First-principles data

- Rb4KNaAu2O2 (space group P4/mmm), ε_biax = -4.5% in the (001) plane: PBEsol+D3 energy relative to the unstrained cell 22.60 meV/atom, mean in-plane stress, positive in tension -3.090 GPa
- K3As7 (space group R3): r²SCAN density 2.97 g/cm³, cohesive energy 2.65 eV/atom
- Ca3Y4Te5Br8 (space group C2/m): r²SCAN density 4.05 g/cm³, energy above competing phases 40 meV/atom, cohesive energy 4.23 eV/atom
- Hf2ZrCN2 (space group P3m1), neutral N interstitial, 24-atom cell: PBEsol largest shift of a host atom 0.181 Å
- BaBi2Sb (space group P4/mmm): r²SCAN+rVV10 volume 32 Å³/atom
- KNaBe2F6 (space group P1): PBEsol, harmonic lowest optical phonon at Γ (negative if imaginary) by PBEsol 59 cm⁻¹, highest phonon at Γ without the LO shift by PBEsol 907 cm⁻¹, lowest phonon among the waves that double the cell (negative if imaginary) by PBEsol 28 cm⁻¹, most imaginary phonon (negative, or 0 if there is none) by PBEsol 0 cm⁻¹, top of the phonon spectrum by PBEsol 983 cm⁻¹, mean phonon frequency by PBEsol 343 cm⁻¹
- MgO2 (space group Pa-3): r²SCAN density 3.31 g/cm³, energy above competing phases 121 meV/atom, cohesive energy 4.33 eV/atom [observed: density 3.3 g/cm³, cohesive energy 303.6 kcal/mol (single crystal, atomization enthalpy at 298.15 K)]
- cadmium(II) telluride, 1.5 GPa: Stillinger-Weber (force field) volume 33 Å³/atom [observed: CdTe (F-43m) at ambient pressure: volume 34.01 Å³/atom (diffraction)]
- W2S3Te (space group Pmn21), two-dimensional structure, number of layers: 2: PBE+D3(BJ) cleavage energy 0.6 J/m2
- TaWN (space group P3m1): PBEsol resistivity at 300 K 35 μΩ cm
- osmium (space group P63/mmc), 3 GPa: PBEsol change in volume -0.679 %
- Pb2ZrTiO6 (space group P4/mmm): PBEsol computed band gap 2.2 eV
- Ti2CuAl (space group I4/mmm): r²SCAN formation energy -0.3 eV/atom
- MoReS4 (space group Cm), two-dimensional structure, 1L: PBE+D3(BJ) cleavage energy 0.6 J/m2
- Ti4NbC4N (space group R-3m): r²SCAN volume 10 Å³/atom
- ZrCu2Si2 (space group I4/mmm): r²SCAN shear modulus 77 GPa, Young's modulus 199 GPa
- rock-salt zirconium mononitride (space group Fm-3m), 4 GPa: LDA density of states within about 0.2 eV of the Fermi level 0.321 states/eV per atom, mean Fermi velocity 10.50 10⁵ m/s, Drude plasma energy (mean over directions) 9.011 eV, resistivity times mean free path, ρλ (mean over directions) 6.518 10⁻¹⁶ Ω m² [observed: ZrN (Fm-3m): plasma energy 7.35 eV (film, 295 K, Drude-Lorentz fit to published optical spectra)]
- SnPtS4 (space group P2/m), two-dimensional structure, 1L: LDA cleavage energy 0.2 J/m2
- MgZnO2 (space group R-3m): PBEsol shear modulus (Hill average) 84.59 GPa, Young's modulus (Hill average) 218.2 GPa, elastic constant C11 309.7 GPa, elastic constant C12 110.6 GPa, elastic constant C13 98.82 GPa
- (11-20)-oriented Ge3Si surface (space group P3m1), 11.9 Å thick hydrogen-passivated film: LAK surface electron affinity 3.2 eV
- KPt3PbS2 (space group R-3m): r²SCAN+rVV10 density 9.19 g/cm³, cohesive energy 4.55 eV/atom, states at Fermi level 0.666 per eV per atom
- lead fluoride iodide (space group I4/mmm): r²SCAN+rVV10 density 6.54 g/cm³, energy above competing phases 27 meV/atom, cohesive energy 3.47 eV/atom
- Ba2FeCrO8 (space group P21/m): r²SCAN formation energy -2.2 eV/atom
- PbTh(PO4)2 (space group I-4m2): r²SCAN formation energy -2.8 eV/atom
- BaAgBi (space group P63/mmc): PBEsol shear modulus (Hill average) 24.41 GPa, Young's modulus (Hill average) 60.75 GPa, elastic constant C11 93.14 GPa, elastic constant C12 36.53 GPa, elastic constant C13 21.23 GPa, elastic constant C33 43.87 GPa
- cubic antiperovskite potassium auride oxide, ε_biax = -1% in the (001) plane: PBEsol bulk modulus 23 GPa
- (10-10)-oriented hexagonal InGaO3 surface, thickness t = 11.5 Å: HSE06@PBE surface electron affinity 4.7 eV
- Hf2SnGeO8 (space group Immm), 7.5 GPa: HSE06@PBE computed band gap 4.0 eV
- MgZnSnSe4 (space group I-4): HSE06 computed least direct gap 1.92 eV
- Zr2HfC3 (space group P-3m1), in the Zr2TiC3 lattice: PBEsol resistivity from phonons at 300 K (in the basal plane) 11.68 μΩ cm, resistivity from phonons at 300 K (along c) 11.04 μΩ cm, electron-phonon coupling constant λ 0.151, electrons' mean free path at 300 K 29.45 nm
- Au3PbGe (space group P4mm): PBE density 13.11 g/cm³, energy above competing phases 31 meV/atom, cohesive energy 3.18 eV/atom, states at Fermi level 0.53 per eV per atom
- tin tetrafluoride (space group C2/c): PBE density 2.68 g/cm³, energy above competing phases 28 meV/atom, cohesive energy 3.89 eV/atom [observed: SnF4 (I4/mmm): cohesive energy 3.69 eV per atom (heats of formation); SnF4 (tetragonal, I4/mmm): density 4.78 g/cm³ (298 K)]